BaGe2Br6 [P4/mmm] by r²SCAN+rVV10 => heat of formation -1.1 eV atom⁻¹
Nb2RuC [P6_3/mmc] by DFT-PBEsol => heat of formation -0.4 eV atom⁻¹
EuMgRuH6 [F-43m] by DFT-r2SCAN => heat of formation -0.5 eV atom⁻¹
As2PoTe2 [P21/c] by r²SCAN+rVV10 => heat of formation 0.0 eV atom⁻¹
ThCoSi [P6_3/mmc] by DFT-r2SCAN => heat of formation -0.6 eV atom⁻¹
La3TaSb5 [P63/mcm] by DFT-r2SCAN => heat of formation -1.0 eV atom⁻¹
RaTiO3 [Pm-3m] by r²SCANh => heat of formation -3.3 eV atom⁻¹
SrCd2Sb2 [P-3m1] by PBE+D3(BJ) (remark: doubtful: it includes the strain energy of another functional's geometry) => heat of formation -0.5 eV atom⁻¹
YPd2Be2 [P4/mmm] by DFT-PBEsol => heat of formation -0.6 eV atom⁻¹
Ag2AlCrO4 [R-3m] by r²SCAN+U => heat of formation -1.9 eV atom⁻¹
titanite-type MnSi2O5 by r²SCAN+U => heat of formation -2.8 eV atom⁻¹
PdNiSi4 [P4/mmm] by DFT-r2SCAN => heat of formation -0.2 eV atom⁻¹
ZrOsB [Pmma] by DFT-r2SCAN => heat of formation -0.7 eV atom⁻¹
KCaInSb2 [I-4m2] by r²SCAN+rVV10 => heat of formation -0.7 eV atom⁻¹
Rb2UTiO6 [P4mm] by DFT-r2SCAN => heat of formation -2.9 eV atom⁻¹
LiGaSeS [Cc] by DFT-HSE06 => heat of formation -1.1 eV atom⁻¹
CrFe3B2 [Fmm2] by DFT-PBEsol => heat of formation -0.4 eV atom⁻¹
KHgBO3 [P2_1/m] by DFT-r2SCAN => heat of formation -1.7 eV atom⁻¹
Rb2In4O7 [P-31m] by r²SCAN+rVV10 => heat of formation -1.8 eV atom⁻¹
Ba2ScGaTe5 [Cmc2_1] by r²SCAN+rVV10 => heat of formation -1.5 eV atom⁻¹
ScNi4Be [P6/mmm] by DFT-r2SCAN => heat of formation -0.4 eV atom⁻¹
Be2Fe2CoNiSi2 [P-4m2], 1 + 1 superlattice by SevenNet-0 (machine-learned potential) => heat of formation -0.5 eV atom⁻¹
Pt3Ga7 [Im-3m] by DFT-r2SCAN => heat of formation -0.6 eV atom⁻¹
CsCdBr3 [P6_3/mmc] by DFT-HSE06 => heat of formation -1.4 eV atom⁻¹ [experiment: formation enthalpy = -743 kJ/mol (powder, 298.1 K, solution calorimetry)]
Cd5SSe2Te2 [R3m] by DFT-PBEsol => heat of formation -0.4 eV atom⁻¹
perovskite-type CeRh3B by DFT-r2SCAN => heat of formation -0.8 eV atom⁻¹
In2ONCl [R-3m] by r²SCAN+rVV10 => heat of formation -1.0 eV atom⁻¹
TiSiPo [P4/nmm] by r²SCAN+rVV10 => heat of formation -0.5 eV atom⁻¹
ZrCrB4 [Cmmm] by DFT-PBEsol => heat of formation -0.8 eV atom⁻¹
AuIn2 [Fm-3m] by DFT (LDA) => heat of formation -0.3 eV atom⁻¹ [experiment: formation enthalpy = -18 kcal/mol (298.15 K)]
beta-SeO2 [Pmc2_1] by optB86b-vdW => heat of formation -0.8 eV atom⁻¹ [experiment: SeO2 (P42/mbc): formation enthalpy = -225 kJ/mol (298 K)]
BiTh2N2 [I4/mmm] by DFT-r2SCAN => heat of formation -1.7 eV atom⁻¹